At the HSE06 level, rhombohedral germanium selenide shows a computed smallest valence-to-conduction band separation at the same k-point of 0.52 eV and a computed band gap including spin-orbit coupling of 0.49 eV. Measurements on GeSe (Pnma) find a smallest direct gap of 1.15 eV (single crystal, room-temperature absorption) and a band gap of 1.2 eV (optical).
At the HSE06 level, W2OF8 [P2/c, #13] shows a computed smallest valence-to-conduction band separation at the same k-point of 2.07 eV.
According to r2SCAN+U+rVV10, GaInMnBr4 [P2_1/m, #11] has a computed smallest valence-to-conduction band separation at the same k-point of 2.90 eV.
At the r2SCAN+U+rVV10 level, MnCa2I6 [R-3, #148] shows a computed smallest valence-to-conduction band separation at the same k-point of 3.65 eV and a computed band gap including spin-orbit coupling of 3.35 eV.
At the HSE06 level, C8H10Br2 [C2/c, #15] shows a computed smallest valence-to-conduction band separation at the same k-point of 5.17 eV and a computed band gap including spin-orbit coupling of 5.13 eV.
At the HSE06 level, CdCsP3O9 [Pnma, #62] shows a computed smallest valence-to-conduction band separation at the same k-point of 6.58 eV and a computed band gap including spin-orbit coupling of 6.42 eV.
According to HSE06, Mg2CuK3Cl9 [C2/m, #12] has a computed smallest valence-to-conduction band separation at the same k-point of 2.38 eV.
At the HSE06 level, Si2O3F2 [P321, #150] shows a computed smallest valence-to-conduction band separation at the same k-point of 8.48 eV.
At the HSE06 level, YbSrH2Cl2 [P4mm, #99] shows a computed smallest valence-to-conduction band separation at the same k-point of 2.67 eV, a computed band gap including spin-orbit coupling of 2.02 eV and a computed direct gap E_g,dir with spin-orbit coupling included of 2.04 eV.
According to HSE06, HfAg3CsS4 [P-43m, #215] has a computed smallest valence-to-conduction band separation at the same k-point of 3.23 eV, a computed band gap including spin-orbit coupling of 2.33 eV and a computed direct gap E_g,dir with spin-orbit coupling included of 3.17 eV.
According to HSE06, BeSi2O5 [P2/c, #13] has a computed smallest valence-to-conduction band separation at the same k-point of 7.69 eV.
According to HSE06, HfCaBr6 [P-31m, #162] has a computed smallest valence-to-conduction band separation at the same k-point of 3.75 eV, a computed band gap including spin-orbit coupling of 3.62 eV and a computed direct gap E_g,dir with spin-orbit coupling included of 3.71 eV.
At the HSE06 level, beta-TeI [C2/m] shows a computed smallest valence-to-conduction band separation at the same k-point of 1.62 eV. As measured, TeI (α, P-1) has an optical gap of 1.0 eV (powder, diffuse reflectance).
At the HSE06 level, CuTb3SiS7 [P6_3, #173] (remark: 4f levels left out) shows a computed smallest valence-to-conduction band separation at the same k-point of 2.90 eV.
At the HSE06+D3 level, GaHgSbTe [R3m, #160] shows a computed smallest valence-to-conduction band separation at the same k-point of 0.43 eV, a density of 7.12 g/cm³ and a decomposition energy (negative if stable) of 20 meV/atom.
At the HSE06 level, Ca2P2O7 [C2/m] shows a computed smallest valence-to-conduction band separation at the same k-point of 7.42 eV and a computed band gap including spin-orbit coupling of 7.18 eV. Experiment gives Ca2P2O7 (phase not stated) an optical gap of 8.3 eV.